Crystal	Symmetry	observed	Method	Bulk modulus B0 [GPa]
hexagonal CuPt2Li	No. 194	-	DFT (r2SCAN)	157
AlB2-type ScB2	P6/mmm	bulk modulus = 196 GPa (powder, high-pressure X-ray diffraction)	DFT (PBEsol)	201
orthorhombic Ta2ZrC3	No. 71	-	DFT (PBEsol)	308
tetragonal Ru2TiSc	No. 123	-	PET-OMAD-S (machine-learned potential)	172